formula  symmetry  case  theory  remark  result  experiment
MoO2  Pa-3, cubic  -  r2SCAN  -  average volume per atom 10.5 A^3/atom  MoO2 (P21/c): volume 10.96 Å³/atom (diffraction)
Ti3S4Te2  P3m1, trigonal  -  HSE06+D3(BJ)  -  frequency of the lowest Γ-point optical mode (negative values denote imaginary frequencies) 32.26 1/cm  -
Tl2PuI2Br4  Immm, orthorhombic  -  r2SCAN+rVV10  -  density of states effective mass for electrons 8.6 m_e; effective density of states in the conduction band at room temperature 6.3e+20 per cm³; energy offset of the next same-spin conduction band 0.14 eV; hole effective mass 3.9 m_e; valence band DOS mass 3.7 m_e; hole effective density of states (Nv) at room temperature 1.8e+20 per cm³  -
BiReO4(OH)2  P1  -  r2SCAN shifted to the HSE06 gap  -  static refractive index n(0) 2.25; high-frequency dielectric constant ε_∞ 5.06; real part of the complex refractive index at 589 nm 2.36; zero-frequency electronic birefringence Δn(0) 0.234; birefringence at 589 nm 0.279; Abbe number V_d 14  -
HfZn  P4/nmm  -  HSE06  -  electronic density of states near the Fermi level (within about 0.2 eV) 0.418 states/eV per atom; average Fermi velocity 5.866 10⁵ m/s  -
ordered Hf0.5Zr0.5O2  Pc, monoclinic  oxygen–hafnium divacancy, ordered alloy  r2SCAN  the host may rearrange around v_Hf–v_O(0); v_Hf can rearrange into a lower defect  binding energy (positive if bound) for v_Hf (q = -2) + v_O (q = +2) -> (v_Hf–v_O) (q = 0) 2.06 eV  -
NdMgSi2  I41/amd, tetragonal  -  r2SCAN  -  dν/dP of the highest-wavenumber mode 6.6 cm-1/GPa; −d ln ω_max/d ln V 1.08; minimum mode Grüneisen parameter γ_min (ω ≥ 50 cm-1) 1.07; incompressibility 78 GPa  -
(H3O)BF4  P-1  -  r2SCAN+rVV10  -  number of electrons in occupied 2p states per F atom 5.5; DOS-weighted average of E − E_VBM over occupied F 2p states -1.86 eV  -
P2TeO6F2  P-3, trigonal  electrons  r2SCAN + SOC  The electrons are so heavy that they may hop rather than move in bands, which the calculation assumes  maximum S²σ/τ at room temperature 4.9 ×10¹⁰ W/(m K² s); maximum S²σ/τ at 600 K 4.4 ×10¹⁰ W/(m K² s); maximum S²σ/τ at 900 K 3.4 ×10¹⁰ W/(m K² s)  -
CdHg3S2Te2  R3m  -2% uniaxial strain along [1-100]  Stillinger-Weber (force field)  -  average volume per atom 28.9 A^3/atom  -
C5H6N2O5  P-1, triclinic  (001)-plane biaxial strain: -1.2%  r2SCAN+D3(BJ)  -  average volume per atom 8.8 A^3/atom  unstrained C5H6N2O5 (P-1): volume 9.51 Å³/atom (298 K, diffraction)
Ta3Cr3C  Fd-3m  (111) surface, ending in 3 Cr over 3 Ta and, on the other side, ending in 3 Ta over CrC3  r2SCAN  -  surface energy γ̄ (mean of top and bottom surfaces) 3.06 J/m^2; isotropic part of the mean tensile surface stress 3.0 N/m  -
Ba7Bi(BO3)6  R-3, rhombohedral  -  r2SCAN  -  modulus of rigidity 28.0 GPa; elastic modulus 73.1 GPa; Poisson coefficient 0.31; calculated density 5.17 g/cm³; B 60.1 GPa; elastic anisotropy index Aᵁ 0.46  -
YMgInCl6  P-31c  -  r2SCAN+rVV10  -  formation energy per atom -2.15 eV per atom  -
HfPt2SSe5  P3m1  -  r2SCAN+rVV10  -  formation energy per atom -0.81 eV per atom  -
InSbS  C2/m, monoclinic  fluorine substituting for sulfur, in the growth limit that most favours this defect  r2SCAN+rVV10 with HSE06 band edges  further charges may be stable  midgap formation energy 1.15 eV  -